NaCa2Al4(CO3)4(OH)8Cl [P4/nmm] by r2SCAN+rVV10 → hull distance 0.0 meV/atom, cohesive energy (E$_{coh}$) 5.34 eV atom⁻¹, calculated density 2.55 g/cc; vs experimental value: density 2.51 g/cm³ (tunisite, measured specific gravity)
C1 F1 K3 O3 [R$\bar{3}$c, rhombohedral] by r²SCAN → hull distance 3 meV/atom, cohesive energy (E$_{coh}$) 4.61 eV atom⁻¹, calculated density 2.55 g/cc
Rb2As2Se3S [P1] by r2SCAN+rVV10 → hull distance 29 meV/atom, cohesive energy (E$_{coh}$) 3.07 eV atom⁻¹, calculated density 3.81 g/cc
Cd2 Hg2 Mg1 Te5 [I$\bar{4}$m2, tetragonal] by r2SCAN+rVV10 → hull distance 4 meV/atom, cohesive energy (E$_{coh}$) 2.32 eV atom⁻¹, calculated density 6.22 g/cc, SOC-corrected formation energy -0.475 eV atom⁻¹
Fr2KGdCl6 [Fm-3m] by r2SCAN+rVV10 → hull distance 0.0 meV/atom, calculated density 4.08 g/cc, SOC-corrected formation energy -2.502 eV atom⁻¹
Br9 Fr3 V2 [P6$_{3}$/mmc, hexagonal] by r2SCAN+U+rVV10 → hull distance 0.0 meV/atom, calculated density 5.25 g/cc, SOC-corrected formation energy -1.527 eV atom⁻¹
CsRbSr2Bi2 [P4mm] by r2SCAN+rVV10 → hull distance 15 meV/atom, cohesive energy (E$_{coh}$) 2.65 eV atom⁻¹, calculated density 4.67 g/cc, SOC-corrected formation energy -0.865 eV atom⁻¹
Cs3LaCl6 [C2/c] by r2SCAN+rVV10 → hull distance 18 meV/atom, cohesive energy (E$_{coh}$) 4.01 eV atom⁻¹, calculated density 3.46 g/cc
CrV(P2O7)2 [P1] by r2SCAN+U → hull distance 27 meV/atom, calculated density 2.97 g/cc
strontium pyroborate (Sr$_{2}$B$_{2}$O$_{5}$) [P2$_{1}$/c, monoclinic] by r²SCAN → hull distance 3 meV/atom, cohesive energy (E$_{coh}$) 6.38 eV atom⁻¹, calculated density 3.74 g/cc
Ce1 O6 Pa1 Sr2 [P2$_{1}$/c, monoclinic] by r²SCAN → hull distance 0.0 meV/atom, cohesive energy (E$_{coh}$) 6.68 eV atom⁻¹, calculated density 6.52 g/cc, SOC-corrected formation energy -3.590 eV atom⁻¹
Ba2 Hg1 P1 Sb1 [P2$_{1}$/m, monoclinic] by r2SCAN+rVV10 → hull distance 12 meV/atom, cohesive energy (E$_{coh}$) 3.33 eV atom⁻¹, calculated density 5.93 g/cc, SOC-corrected formation energy -1.044 eV atom⁻¹
Ge1 I1 Sb1 Se2 [C2/m, monoclinic] by r2SCAN+rVV10 → hull distance 55 meV/atom, cohesive energy (E$_{coh}$) 3.00 eV atom⁻¹, calculated density 5.62 g/cc, SOC-corrected formation energy -0.253 eV atom⁻¹
zincospiroffite (Zn$_{2}$Te$_{3}$O$_{8}$) by r²SCAN → hull distance 0.0 meV/atom, cohesive energy (E$_{coh}$) 3.78 eV atom⁻¹, calculated density 5.54 g/cc, SOC-corrected formation energy -1.267 eV atom⁻¹; vs experimental value: formation enthalpy -1722 kJ/mol (powder, 298.15 K, acid-solution calorimetry in 5 N HCl)
Cs2CuPu3O12 [P-1] by r2SCAN+U → hull distance 71 meV/atom, calculated density 6.67 g/cc
NaCdInBr4 [P21/m] by r2SCAN+rVV10 → hull distance 80 meV/atom, cohesive energy (E$_{coh}$) 2.67 eV atom⁻¹, calculated density 4.30 g/cc